First-principles data

Task: estimate the r²SCAN result for Ga2HfO5 (space group P2/m).
Answer: calculated smallest direct gap 3.77 eV

Task: estimate the r²SCAN result for intermetallic Ca5Rh2Zn5 (space group No. 12).
Answer: calcium 3d density of states at the Fermi energy per eV per calcium atom 0.45, rhodium 4d density of states at the Fermi energy per eV per rhodium atom 0.37 and zinc 3d density of states at the Fermi energy per eV per zinc atom 0.007

Task: estimate the r2SCAN+SOC result for conduction-band electrons in intermetallic Nb2NiRuSn2 (space group No. 122) (remark: The undoped crystal's own electrons and holes change the coefficient by 10 μV/K or more up to 10¹⁹ per cm³ at 600 K and up to 10²⁰ at 900 K, and the second set's often at heavier doping and lower temperature too. Those values hang on the gap, and on giving electrons and holes the same relaxation time. HSE06 gives these bands a gap of 0.58 eV).
Answer: thermoelectric power (TEP) at 900 K with doping of 1e+18 per cubic centimetre -59 μV K⁻¹, thermoelectric power (TEP) at 900 K with doping of 1e+19 per cubic centimetre -146 μV K⁻¹, thermoelectric power (TEP) at 900 K with doping of 1e+20 per cubic centimetre -268 μV K⁻¹ and thermoelectric power (TEP) at 900 K with doping of 1e+21 per cubic centimetre -123 μV K⁻¹

Q: What does r2SCAN+rVV10 give for the (211) surface of YS2 (space group P4/nmm) (remark: perhaps lowered by a distortion)?
A: The surface energy is 0.72 J m⁻².

Q: What does r²SCAN give for the titanium tantalum selenide TiTa4Se8 (space group No. 194)?
A: The E_form is -1.05 eV per atom.

Task: estimate the CHGNet 0.3.0 (machine-learned potential) result for LaCrO3 (space group R-3c) (+3% biaxial strain in the (10-10) plane).
Answer: energy relative to the unstrained structure 7.494 meV per atom and mean biaxial stress (tension positive) 4.551 GPa

Task: estimate the r2SCAN+rVV10 result for PdTe4 (space group Pmna).
Answer: reflectance at 450 nm 64 %, reflectance at 550 nm 62 %, reflectance at 633 nm 65 % and reflectance at 650 nm 65 %

Q: What does r²SCAN give for intermetallic Ni2IrPdAl4 (space group No. 166)?
A: The electronic density of states at the Fermi level N(E_F) is 0.32 per eV per atom.

Task: estimate the r2SCAN+rVV10 result for 1T-MoS2 (remark: has imaginary modes; without LO-TO splitting).
Answer: highest phonon wavenumber at q = 0 (without LO–TO splitting) 401 1/cm
When MoS2 (P63/mmc) is measured, the highest zone-centre phonon is 470 cm⁻¹ (300 K, infrared reflectivity).

Task: estimate the r2SCAN+rVV10 result for BiISe (space group No. 62) (calculated at 300 K).
Answer: median group speed of heat-carrying modes in the direction of best heat conduction 1.1 km/s and τ_median of heat carriers along the axis of largest κ 8.8 ps

Task: estimate the r²SCAN result for Bi2Ca2O2S3 (space group No. 12) (calculated at 300 K).
Answer: lattice thermal conductivity along the a axis 1.5 W/m-K, lattice thermal conductivity along the b axis 3.1 W/m-K and c-axis lattice thermal conductivity 1.4 W/m-K

Task: estimate the HSE06 with spin-orbit coupling result for Br2IZr (space group No. 5).
Answer: minimum direct gap minus fundamental gap from HSE06 with spin-orbit coupling 0.26 eV and HSE06 energy gap without minus with spin-orbit interaction 0.01 eV